Simulation summary

At the r2SCAN meta-GGA level, Ba2Si5N8 (Pmn21) shows a largest component of the Pockels tensor of 0.66 pm/V, a largest EO figure of merit n³r of 6.65 pm/V and a maximum n³r/ε with ε along the applied field of 0.55 pm/V.
According to r2SCAN meta-GGA, Pr<sub>2</sub>Pd<sub>2</sub>O<sub>5</sub> (#84) has a m<sub>h</sub>* (ab plane) of 7.4 mₑ and a m*<sub>h</sub>,∥c of 3.6 mₑ.
According to r2SCAN meta-GGA, Pd6Ag2Ge (P-62m) has a real dielectric function ε<sub>1</sub>(633 nm) of -7.4 and an optical dielectric constant (imaginary part, 633 nm) of 18.
According to r2SCAN meta-GGA, La<sub>2</sub>PdCuGe<sub>4</sub> (#38) has an electron–phonon mass-enhancement parameter λ of 0.47, a partial λ of the lowest three phonon branches relative to λ<sub>tot</sub> of 24 %, a T<sub>c</sub> of 0.62 K, a T<sub>c</sub> (anisotropic) of 0.65 K, a McMillan superconducting critical temperature of 0.71 K and a T<sub>c</sub>^AD of 0.72 K.
At the r²SCAN shifted to the HSE06 gap level, TlGaSiO4 (P31c) shows a n<sub>⊥c</sub> (λ = 589 nm) of 1.84 and a c-axis refractive index at 589 nm of 1.82.
According to r2SCAN meta-GGA, Sr<sub>3</sub>CrSb<sub>2</sub>O<sub>9</sub> (#164) has a Curie–Weiss θ of 237 K.
According to r²SCAN with spin–orbit coupling, SrHfSi2O7 (P21/c) has a valence-band spin splitting of 0.00 meV, a valence-band spin-splitting strength α<sub>v</sub> of 0.00 eV Å, a conduction-band spin splitting of 0.00 meV and a conduction band spin splitting parameter α<sub>c</sub> of 0.00 eV Å.
At the r2SCAN meta-GGA level, CePd2Sn2 (P21/m) shows a d(log moment)/d(log volume) of 0.48 and a bulk modulus under hydrostatic loading of 97.7 GPa.
According to DFT (PBEsol), Ba2LaHfO6 (C2/m) has a ΔH<sub>f</sub> of -3.03 eV/atom.
At the r2SCAN meta-GGA level, Na2SrNp2O7 (I4/mmm) shows a m<sub>h</sub>* (ab plane) of 2.1 mₑ.
At the r²SCAN+rVV10 level, C<sub>22</sub>H<sub>27</sub>Cl<sub>2</sub>NSn (#5) shows an electron effective mass m* of 5.40 mₑ.
At the r²SCAN+rVV10 level, C20H22N4O6 (P-1) shows a bulk modulus divided by modulus of rigidity of 3.21, a longitudinal sound velocity of 3.60 km/s, a v<sub>t</sub> of 1.69 km/s, a Debye sound velocity v<sub>D</sub> of 1.90 km/s, a Debye temperature (Θ<sub>D</sub>) of 272 K and a minimum lattice contribution to the thermal conductivity of 0.90 W m⁻¹ K⁻¹.
At the B3LYP level, SrIn<sub>2</sub>As<sub>2</sub> (#194) shows a lattice parameter along the a axis of 4.330 Å and a c-axis lattice parameter of 18.444 Å. Measurements on SrIn2As2 (P63/mmc) find a = 4.222, c = 18.11 Å (hexagonal EuIn2P2 type, single crystal, 200 K, single-crystal X-ray diffraction).
At the HSE06 hybrid DFT level, a complex of boron replacing aluminum and a nitrogen self-interstitial in aluminum nitride (remark: the host may rearrange around B_Al–N_i(-3); B_Al–N_i(-3) may not be converged) shows a binding energy (energy released on pairing) for (B<sub>Al</sub>-N<sub>i</sub>)<sup>3-</sup> from B<sub>Al</sub><sup>0</sup> + N<sub>i</sub><sup>3-</sup> of 1.51 eV.
At the r2SCAN meta-GGA level, a (1-10)-oriented Rb<sub>2</sub>UO<sub>2</sub>Cl<sub>4</sub>·2H<sub>2</sub>O surface (#2) (outermost layer O, subsurface H, from the bulk band edges) shows a valence band maximum below the vacuum level of 7.18 eV.
According to r2SCAN meta-GGA, V<sub>2</sub>IrB<sub>2</sub> (#58) has an average interband ε₂ between 800 and 2500 nm of 57.
According to r²SCAN+rVV10 shifted to the HSE06 gap, FrAgPuSe<sub>3</sub> (#63) has an index of refraction along a at a wavelength of 589 nm of 2.68, a RI at 589 nm (along b) of 2.51 and a c-axis refractive index at 589 nm of 1.89.
At the r2SCAN meta-GGA level, Sr2LaRuO6 (P21/c) shows an elastic constant C<sub>46</sub> of 9.1 GPa.
At the r2SCAN meta-GGA level, Fr<sub>2</sub>DyAgF<sub>6</sub> (#225) shows a shortest Dy–F distance of 2.17 Å, a shortest Ag–F distance of 2.47 Å and a shortest Fr–F distance of 3.29 Å.
According to r²SCAN+rVV10, a-Ge<sub>33.33</sub>O<sub>66.67</sub> (remark: a learned potential made the glass) has a c<sub>v</sub> (harmonic, 500 K) of 0.610 kJ/(kg K) and a c<sub>v</sub> (harmonic, 600 K) of 0.637 kJ/(kg K).
According to r2SCAN meta-GGA, Sr<sub>4</sub>OF<sub>6</sub> (#137) has a theoretical density of 4.13 g/cm3, a signed distance to the hull of all other phases (positive above) of 36 meV/atom and an E<sub>coh</sub> of 5.37 eV/atom.
At the r²SCAN shifted to the HSE06 gap level, Ba2Pu3O8 (C2/m) shows a refractive index along a* (λ = 589 nm) of 1.88, a c-axis refractive index at 589 nm of 2.24 and a RI at 589 nm (along b) of 2.24.
At the HSE06 hybrid DFT level, a scandium self-interstitial in Sr<sub>3</sub>ScP<sub>3</sub> (#14) (remark: further charges may be stable) shows a triple donor level (2+/3+) above E<sub>v</sub> of 1.34 eV, a triple donor level (2+/3+) below E<sub>c</sub> of 1.01 eV and a double donor level (1+/2+) above E<sub>v</sub> of 1.92 eV.
At the r2SCAN meta-GGA level, a random solid solution of Y<sub>0.5</sub>Sc<sub>0.5</sub>VO<sub>4</sub> (#141) shows a V/N of 12.5 Å3/atom.